We ran r²SCAN on Li4ZrNbN4 (P2/m) and found that its density is 4.59 g/cm³, its cohesive energy is 4.88 eV/atom and its states at Fermi level is 0.21 per eV per atom.

We ran PBE+D4 on the (010) surface of ordered Ga0.75Al0.25Sb (Cm) (8.7 Å film) and found that its surface ionization energy is 4.6 eV.

When FeOsO4 (P2/c) is calculated with r2SCAN+U, the theoretical band gap is 1.0 eV.

We ran PBEsol on Pd6Zn2SiP (P4mm) and found that its net moment is 0.0 μB/atom.

When Ta2Ni3Pt3 (P21/m) is calculated with r²SCAN, the root-mean-square Fermi velocity is 2.74 10⁵ m/s.

When cesium chloride (P63/mmc) is calculated with PBEsol, the density is 2.766 g/cm³, the mean distance to the nearest neighbour is 3.370 Å, the lattice constant a is 5.837 Å, the lattice constant c is 6.851 Å and the shortest distance from Cs to another atom is 3.370 Å. As measured, CsCl (CsCl type, Pm-3m) has a density of 3.99 g/cm³ (293 K, X-ray density).

When ScPdP (Pnma) is calculated with r²SCAN, the shear modulus is 75 GPa and the Young's modulus is 193 GPa.

We ran HSE06 on LiMgSb (P63mc) and found that its net moment is 0.0 μB/atom.

We ran r2SCAN+rVV10 on LiSi7S (P-3m1) and found that its hole mass in the lightest direction is 0.34 mₑ, its hole mass in the heaviest direction is 1.26 mₑ, its density-of-states mass of the holes is 0.95 mₑ, its holes' distance to the next band at their edge is 0.00 eV, its holes' least distance to the next band, among the states near their edge is 0.00 eV and its distance from the holes' edge to the other spin's is 0.00 eV.

We ran LDA on sphalerite zinc telluride and found that its energy of formation is -0.4 eV/atom. In the lab, it shows a formation enthalpy of -119.2 kJ/mol (experimental value from handbooks).

When Heusler ScCu2Al is calculated with r²SCAN, the net moment is 0.0 μB/atom.

When CuScZr2S6 (P-31m) is calculated with r²SCAN, the volume is 20 Å³/atom.

When LiBiNb2S4 (R-3m) is calculated with r2SCAN+rVV10, from the optical spectrum, the plasma energy of the free electrons is 4.02 eV.

We ran PBEsol on α-Sn (Fd-3m) and found that its lattice constant a is 6.537 Å, its density is 5.645 g/cm³ and its mean distance to the nearest neighbour is 2.831 Å. Experimentally, it has a = 6.489 Å (298 K, semiconducting form) and a density of 5.75 g/cm³ (grey, diamond, 298 K).

When GeSiC2 (I-42d) is calculated with HSEsol, the theoretical band gap is 2.3 eV.

When Cs2PdPt2S4 (Fddd) is calculated with r2SCAN+rVV10, the energy of formation is -0.9 eV/atom.

When a 2D sheet of HfPt3S3Se5 is calculated with WC (remark: doubtful), the ionization energy is 5.3 eV.

We ran r2SCAN+rVV10 on ordered Hg0.5Zn0.5CrO4 (Pm) and found that its net moment is 0.0 μB/atom.

We ran HSEsol on RbKAg2Te2 (P4mm) and found that its net moment is 0.0 μB/atom.

When Rb2LiPO4 (Cmc21) is calculated with r²SCAN, the net moment is 0.0 μB/atom.

We ran r²SCAN on Ti3BeN (Cmcm) and found that its density is 4.41 g/cm³, its energy above competing phases is -4 meV/atom, its cohesive energy is 5.48 eV/atom and its states at Fermi level is 0.82 per eV per atom.

We ran AM05 on B1 scandium monosulfide and found that its elastic constant C44 is 34.44 GPa, its Poisson's ratio (Hill average) is 0.273, its longitudinal speed of sound in a polycrystal is 7.048 km/s, its transverse speed of sound in a polycrystal is 3.936 km/s and its elastic Debye temperature is 507.0 K.

When FrSbS2 (P21/c) is calculated with r2SCAN+rVV10, the energy of formation is -0.8 eV/atom.

We ran r2SCAN+U+rVV10 on α-sodium manganese dioxide and found that its volume is 11 Å³/atom. When NaMnO2 (C2/m) is measured, the volume is 10.70 Å³/atom (diffraction).

We ran GW (G0W0@PBE) on zinc blende beryllium selenide (at 20 GPa) and found that its theoretical band gap is 3.3 eV. In experiments on BeSe (F-43m) at ambient pressure, the band gap is 4.0 eV.

When V2SeBr2 (P-3m1) is calculated with r2SCAN+rVV10, the net moment is 0.0 μB/atom.

When WS2–WSe2 mixed crystal with 17% WSe2 and Nb impurities at a density of 10^20.49 cm⁻³ (growth conditions: 1000 °C, anion share 0.9) is calculated with VASP (PBEsol with hybrid band edges), the log10 of the holes per cm³ is 20.49 and the supersaturation is -0.0108 eV.

When Tb2MgPd (P4/mmm) is calculated with r²SCAN, the volume is 24 Å³/atom.

We ran r²SCAN on La2UO6 (P-3m1) and found that its volume is 14 Å³/atom.

When YSc4In3N8 (Pm) (+2% biaxial strain in the (001) plane, other dimensions held) is calculated with revPBE, the hole mass (harmonic mean over directions) is 0.540 m_e.

When Mg4H(BH4)7 (Cm) is calculated with r²SCAN, the density is 0.56 g/cm³, the energy above competing phases is 5 meV/atom and the cohesive energy is 3.20 eV/atom.

When LiAlSn (P63mc) is calculated with r²SCAN, the density is 3.95 g/cm³, the cohesive energy is 3.03 eV/atom and the states at Fermi level is 0.022 per eV per atom.